{"formula": "monoclinic ordered MoS0.5Se1.5", "sg": "C2/m", "case": "lattice parameters set to Zr2SSe3 values", "xc": "HSE06", "maximum spin magnetic moment on a single atom [μB]": 1.918}
{"formula": "monoclinic iron gallium iodide (FeGaI6)", "sg": "Cm", "case": "at 1 GPa", "xc": "rev-vdW-DF2", "maximum spin magnetic moment on a single atom [μB]": 3.437}
{"formula": "monoclinic Mn2V2Se3S3", "sg": "Pm", "xc": "HSE06", "maximum spin magnetic moment on a single atom [μB]": 4.307}
{"formula": "orthorhombic Cd4MnSe2Te3", "sg": "Imm2", "xc": "r2SCAN0", "remark": "not the ground state", "maximum spin magnetic moment on a single atom [μB]": 4.705}
{"formula": "Sc2MnTeO8", "sg": "Cmmm", "case": "spins alternating (010) planes", "xc": "PBEsol", "maximum spin magnetic moment on a single atom [μB]": 2.720, "median optical transition energy [eV]": 5.499, "total energy relative to the ferromagnetically initialized calculation [meV per Mn atom]": -4.57}
{"formula": "OsAlO4", "sg": "P21/c", "xc": "HSE12s", "maximum spin magnetic moment on a single atom [μB]": 0.585}
{"formula": "rhombohedral MnAlBSnO6", "sg": "R3", "xc": "LDA", "maximum spin magnetic moment on a single atom [μB]": 4.354}
{"formula": "tetragonal Cu2MnGeS4", "sg": "I-4", "xc": "r2SCAN+rVV10", "maximum spin magnetic moment on a single atom [μB]": 4.238, "experiment": "Cu2MnGeS4 (Pmn21): ordered moment 4.3 μB (for Mn, neutron diffraction)"}
{"formula": "orthorhombic magnesium iron molybdenum oxide (Mg4Fe6MoO16)", "sg": "Fmm2", "xc": "PBE+U", "maximum spin magnetic moment on a single atom [μB]": 4.210}
{"formula": "triclinic CoSnCl2F4", "sg": "P-1", "xc": "HSEsol", "maximum spin magnetic moment on a single atom [μB]": 2.699, "ΔE_mix vs. R-3 CoSnF6 and R-3 CoSnCl6 [meV per atom]": 44.08}
{"formula": "rhombohedral MnCr2SiSe6", "sg": "R3", "xc": "MS-PBEl", "maximum spin magnetic moment on a single atom [μB]": 4.356}
{"formula": "KFeAgF6", "sg": "C2", "xc": "LDA", "maximum spin magnetic moment on a single atom [μB]": 4.151}
{"formula": "trigonal hafnium molybdenum vanadium telluride (HfMoVTe6)", "sg": "P3m1", "xc": "HSE06", "maximum spin magnetic moment on a single atom [μB]": 1.917}
{"formula": "Sr2Mn2OSe2F2", "sg": "I4/mmm", "xc": "vdW-DF2", "maximum spin magnetic moment on a single atom [μB]": 4.164}
{"formula": "tetragonal U2RuGa8 intermetallic", "sg": "P4/mmm", "xc": "LDA", "remark": "not the ground state; doubtful", "maximum spin magnetic moment on a single atom [μB]": 0.712}
{"formula": "NaMnCl3", "sg": "R-3", "xc": "HSE03", "maximum spin magnetic moment on a single atom [μB]": 4.626}
{"formula": "Mn2CoAl", "sg": "F-43m", "xc": "AM05", "remark": "doubtful: the moment doesn't fit the electron count, so bands are partly filled on this k-mesh", "maximum spin magnetic moment on a single atom [μB]": 3.185}
{"formula": "orthorhombic calcium rhodium oxide (CaRhO3)", "sg": "Cmcm", "xc": "HSE06", "maximum spin magnetic moment on a single atom [μB]": 0.653}
{"formula": "monoclinic BaLaNiSbO6", "sg": "Cm", "xc": "PBEsol", "maximum spin magnetic moment on a single atom [μB]": 1.542}
{"formula": "monoclinic copper chromium indium oxide (Cu2CrInO4)", "sg": "C2/m", "xc": "PBEsol", "remark": "not the ground state", "maximum spin magnetic moment on a single atom [μB]": 2.561}
{"formula": "Ag3MnP2O8", "sg": "P-1", "case": "neutral O interstitial, 42-atom cell", "xc": "PBEsol", "maximum spin magnetic moment on a single atom [μB]": 3.323}
{"formula": "tetragonal Ba3Er2O5Cl2", "sg": "I4/mmm", "xc": "r2SCAN", "maximum spin magnetic moment on a single atom [μB]": 2.924}
{"formula": "cubic Ba2FeTaO6 (barium iron tantalate)", "sg": "Fm-3m", "xc": "PBE0", "remark": "not the ground state", "maximum spin magnetic moment on a single atom [μB]": 4.217}
{"formula": "cubic barium niobium molybdenum oxide (Ba2NbMoO6)", "sg": "Fm-3m", "case": "at 10 GPa", "xc": "vdW-DF2", "remark": "not the ground state; doubtful", "maximum spin magnetic moment on a single atom [μB]": 0.266}
{"formula": "monoclinic Ba2MnB2O6", "sg": "C2/m", "case": "magnetic moments reversed on every other (010) plane", "xc": "vdW-DF-cx", "maximum spin magnetic moment on a single atom [μB]": 4.548}
{"formula": "monoclinic Ca2CoTeO6", "sg": "P21/c", "case": "FM", "xc": "B3LYP", "maximum spin magnetic moment on a single atom [μB]": 2.691, "experiment": "Ca2CoTeO6 (P21/c): ordered moment 2.37 μB (for Co, at 2.2 K, by neutron diffraction, on a powder)"}
{"formula": "rhombohedral cesium osmium bromide (CsOsBr6)", "sg": "R-3m", "case": "at 1 GPa", "xc": "BLYP", "maximum spin magnetic moment on a single atom [μB]": 1.840}
{"formula": "monoclinic bismuth chromium chloride (BiCrCl6)", "sg": "C2", "case": "120° spin-spiral state", "xc": "LDA", "maximum spin magnetic moment on a single atom [μB]": 2.834, "ΔE relative to the FM-initialised state [meV per Cr atom]": -4.432}
{"formula": "monoclinic NiPSe3 (nickel phosphorus triselenide)", "sg": "C2/m", "case": "+3.6% (001) biaxial strain, out-of-plane dimension fixed", "xc": "r2SCAN+rVV10", "remark": "not the ground state", "maximum spin magnetic moment on a single atom [μB]": 1.395, "strain energy Es [meV per atom]": 26.41, "mean in-plane stress (negative in compression) [GPa]": 5.033}
{"formula": "NiO", "sg": "Fm-3m", "xc": "HSEsol", "remark": "not the ground state", "maximum spin magnetic moment on a single atom [μB]": 1.730, "experiment": "ordered moment 2 μB (rock salt, for Ni)"}
{"formula": "tetragonal Ti8CoPd3 intermetallic", "sg": "P4/mmm", "case": "+2% (110) biaxial strain", "xc": "PBEsol", "remark": "doubtful", "maximum spin magnetic moment on a single atom [μB]": 0.571}
{"formula": "tetragonal molybdenum tin oxide (MoSn2O6)", "sg": "P42/mnm", "xc": "HISS", "maximum spin magnetic moment on a single atom [μB]": 1.313}